r²SCAN predicts that orthorhombic LaNiIn$_4$ [Cmcm] has a vib. free energy (50 K) of 20 meV per atom, a vib. free energy (100 K) of 13 meV per atom, a vib. free energy (200 K) of -14 meV per atom, a vib. free energy (298 K) of -54 meV per atom, a vib. free energy (600 K) of -218 meV per atom and a vib. free energy (1000 K) of -496 meV per atom.

optB88-vdW gives tetragonal Th$_3$Si$_2$ [P4/mbm] an a of 7.868 Å and a unit-cell parameter c of 4.171 Å. When it is measured, a = 7.835, c = 4.154 Å (diffraction).

r²SCAN predicts that orthorhombic SrIn$_5$ [Cmmm] has an elastic tensor component C$_{44}$ of 14.5 GPa, an elastic tensor component C$_{55}$ of 15.8 GPa and an elastic tensor component C$_{66}$ of 24.5 GPa.

r²SCAN predicts that rhombohedral Sr$_2$Pd$_6$SnB [R$\bar{3}$m] has an absolute value of the nuclear quadrupole coupling constant of palladium of 89.0 MHz, a Pd NQR frequency ν$_{NQR}$ (highest line) of 25.5 MHz, a Sn-site V$_{zz}$ of -22.8 ×10²¹ V/m², an asymmetry parameter of the electric field gradient at Sn of 0.00, a B-site V$_{zz}$ of 0.09 ×10²¹ V/m² and an asymmetry parameter of the electric field gradient at B of 0.00.

r²SCAN predicts that cubic AgCo$_2$Se$_4$ [Fd$\bar{3}$m] has an asymmetry parameter of the electric field gradient at Se of 0.00.

r²SCAN with HSE06 band edges predicts that a nitrogen-on-oxygen substitution in columbite-type magnesium metaniobate (site 8d at 0.24 0.38 0.42, in the growth that favours it most) (remark: further charges may be stable) has a formation energy ΔE$_f$ with the Fermi level at the center of the bandgap of 2.06 eV.

r²SCAN predicts that chalcopyrite copper indium selenide has a structural energy difference, α-NaFeO$_2$-type minus given structure of 176 meV per atom.

r²SCAN+U gives orthorhombic Mn$_3$(AsO$_4$)(OH)$_4$ [Pnma] a valence-band separation E$_{v1}$ − E$_{v2}$ within the VBM spin channel of 0.00 eV.

r²SCAN+rVV10 gives P6/mmm YSi$_2$(10$\bar{1}$1) on Pmc2$_1$ AlInN$_2$(010) [wurtzite (10-10)] a d$_{min}$ (film–substrate) of 1.77 Å and a dipole-induced potential shift at the interface of 0.265 eV.

r²SCAN gives Yb2Ru2O7 [Fd-3m] (at 300 K) a median mean free path of heat-carrying phonons of 110 nm, a median group speed of heat-conducting phonon modes of 3.1 km/s and a κ-weighted median phonon relaxation time of 20 ps.

r²SCAN gives AgGe2O2(AsO4) [C2/c] a hole mass 14° off the ab-plane normal of 1.6 mₑ, a m* of holes at 14° from the a-axis of 4.5 mₑ and a m$_h$* along b of 6.3 mₑ.

r²SCAN gives tetragonal PuCoBC [P4/nmm] a magnetic moment on the plutonium atom of 3.85 Bohr magnetons and a magnetic moment on the carbon atom of -0.13 Bohr magnetons.

r²SCAN + spin-orbit coupling gives valence-band holes in orthorhombic NaGe$_2$N$_3$ [Cmc2$_1$] a thermoelectric power at 300 K and a carrier density of 1e+18 cm⁻³ of 742 μV/K, a thermoelectric power at 300 K and a carrier density of 1e+19 cm⁻³ of 544 μV/K, a thermoelectric power at 300 K and a carrier density of 1e+20 cm⁻³ of 346 μV/K and a thermoelectric power at 300 K and a carrier density of 1e+21 cm⁻³ of 158 μV/K.

r²SCAN+rVV10 gives Fd$\bar{3}$m NdPt$_2$(100) on F$\bar{4}$3m CdS(100) (remark: this method failed a lab check: work of separation) a work per unit area to separate the interface into two free surfaces of 1.89 J/m².

r²SCAN predicts that hexagonal SrPd [P6$_3$/mmc] has an imaginary dielectric function ε$_2$ (interband only) at 3 eV of 6.9 and an imaginary dielectric function ε$_2$ (interband only) at 5 eV of 4.2.

HSE06 gives monoclinic Cu$_2$MgSnS$_3$Se [Cc] (remark: doubtful: it includes the strain energy of another functional's geometry) a ΔH$_f$ of -0.60 eV atom⁻¹.